- Ag7Pb3 [C2/m], at 7.5 GPa: PBEsol atomic volume 18.5 Å^3/atom
- NaTaTe2 [P63/mmc]: r2SCAN atomic volume 25.2 Å^3/atom
- RbNa2AcI6 [R3]: r²SCAN+rVV10 atomic volume 43.9 Å^3/atom
- Mn3Pt5 [No. 65]: r2SCAN atomic volume 14.8 Å^3/atom
- Zn2Sn3O8 [No. 212]: r2SCAN atomic volume 12.5 Å^3/atom
- CdGaAsS [No. 160]: r²SCAN+rVV10 atomic volume 23.6 Å^3/atom
- Ca2Pd3Ga4Sn [No. 115]: r2SCAN atomic volume 19.7 Å^3/atom
- Cs2KGaSb2 [No. 72]: r²SCAN+rVV10 atomic volume 40.1 Å^3/atom
- PdZnIn [No. 63]: r2SCAN atomic volume 17.2 Å^3/atom
- Hf2SiO6 [No. 15]: r2SCAN atomic volume 10.4 Å^3/atom
- TiNi4Au [F-43m], at 10 GPa: MACE-MPA-0 (machine-learned potential) atomic volume 12.2 Å^3/atom
- ordered ScGa0.5Al1.5P3 [No. 157]: r²SCANh atomic volume 22.3 Å^3/atom
- Y3Sc3RhPbSi [P-6], -3.6% biaxial strain in the (0001) plane: PBEsol atomic volume 22.4 Å^3/atom
- 1T-vanadium diselenide, at 0.5 GPa: optB88-vdW atomic volume 21.0 Å^3/atom
- Ga3AlAs2Sb2 [P3m1], -1% biaxial strain in the (11-20) plane: PBEsol atomic volume 25.3 Å^3/atom
- Li3GaRh2O6 [No. 12]: r2SCAN atomic volume 9.2 Å^3/atom
- BaSr2CoO5 [No. 140]: r²SCAN+U atomic volume 15.4 Å^3/atom
- ZrTa4Nb [No. 164]: r2SCAN atomic volume 18.7 Å^3/atom
- La2Pd3Ge [No. 69]: r2SCAN atomic volume 22.8 Å^3/atom
- CaCuAuP [P4/nmm]: r2SCAN atomic volume 18.7 Å^3/atom
- potassium auride (KAu) [No. 221]: r²SCAN+rVV10 atomic volume 28.9 Å^3/atom
- NiAgCu6 [No. 25]: PBEsol atomic volume 11.9 Å^3/atom
- C6H16Cu2N2O12 [No. 2], at 0.5 GPa: rVV10 atomic volume 8.9 Å^3/atom; vs lab value: C6H16Cu2N2O12 (P-1) at ambient pressure: volume 9.22 Å³/atom (293 K, diffraction)
- ScIn3AlN5 [R3m], +3% uniaxial strain along [1-100]: HSE06 atomic volume 14.4 Å^3/atom